compound; symmetry; case; experiment; method; remark; result
Mg2Ag5Sn; I4/mmm; -; -; r2SCAN; -; bulk resistivity times mean free path along the axis where the product is largest 13.3 ×10⁻¹⁶ Ω m²
Au5Y; No. 216; -; -; r2SCAN; -; theoretical band gap Eg 0.00 eV
SnGaMg14; No. 123; -; -; r2SCAN; -; "principal EFG component Vzz at the Ga site 2.15 ×10²¹ V/m²; EFG asymmetry (Ga) 0.00; magnitude of the Ga quadrupole coupling constant 8.87 MHz; highest Ga NQR frequency 4.44 MHz; principal EFG component Vzz at the Sn site 4.61 ×10²¹ V/m²; EFG asymmetry (Sn) 0.00"
wolframite-type WFeO4; -; -; ordered moment 4.75 μB (for Fe, 30 K, neutron powder diffraction); HSE06+D3; D3 may have made this false; m_spin(Fe) 3.41 μB
baddeleyite (ZrO2); -; As replacing Zr (As_{Zr}); -; DD-RSH-CAM; -; "charge-state transition level (+1/−1) referenced to the VBM 3.02 eV; charge-state transition level (+1/−1) under the CBM 3.25 eV"
C16H15N3OS; No. 2; -; -; r2SCAN+rVV10 shifted to the HSE06 gap; -; "long-wavelength refractive index 1.80; high-frequency dielectric constant ε∞ 3.23; real refractive index (589 nm) 1.84; long-wavelength Δn 0.186; birefringence value (Δn) at λ = 589 nm 0.208; Vd 23"
VCuZn; Cmme; -; -; r2SCAN; -; "elastic constant C44 38.5 GPa; elastic constant C55 85.4 GPa; elastic constant C66 49.5 GPa"
WTi3Bi6O18; No. 1; -; -; r2SCAN; -; "avg. Bader vol. (Bi) 17.8 Å^3; avg. Bader vol. (Ti) 7.2 Å^3; avg. Bader vol. (W) 8.7 Å^3; avg. Bader vol. (O) 12.8 Å^3"
AuK5O2Br2; No. 55; -; -; r2SCAN+rVV10; -; cell volume per atom 25.4 Å^3/atom
Eu3Ba2Si7; No. 189; -; -; r2SCAN; -; "5p orbital population per Ba atom (occupied states) 5.9; mean energy of the filled barium 5p states measured from the Fermi level -13.72 eV; 5d orbital population per Eu atom (occupied states) 1.9; mean energy of the filled europium 5d states measured from the Fermi level -2.93 eV; 4f orbital population per Eu atom (occupied states) 6.8; mean energy of the filled europium 4f states measured from the Fermi level -0.41 eV"
GeSiTe3; No. 146; -; -; HSE06; -; theoretical smallest direct band-gap energy Eg,dir 1.46 eV
V3TeI4Cl3; No. 8; -; -; r2SCAN+U+rVV10; -; "distance between the nearest vanadium and chlorine atoms 2.39 Å; distance between the nearest vanadium and tellurium atoms 2.68 Å; distance between the nearest vanadium and iodine atoms 2.73 Å"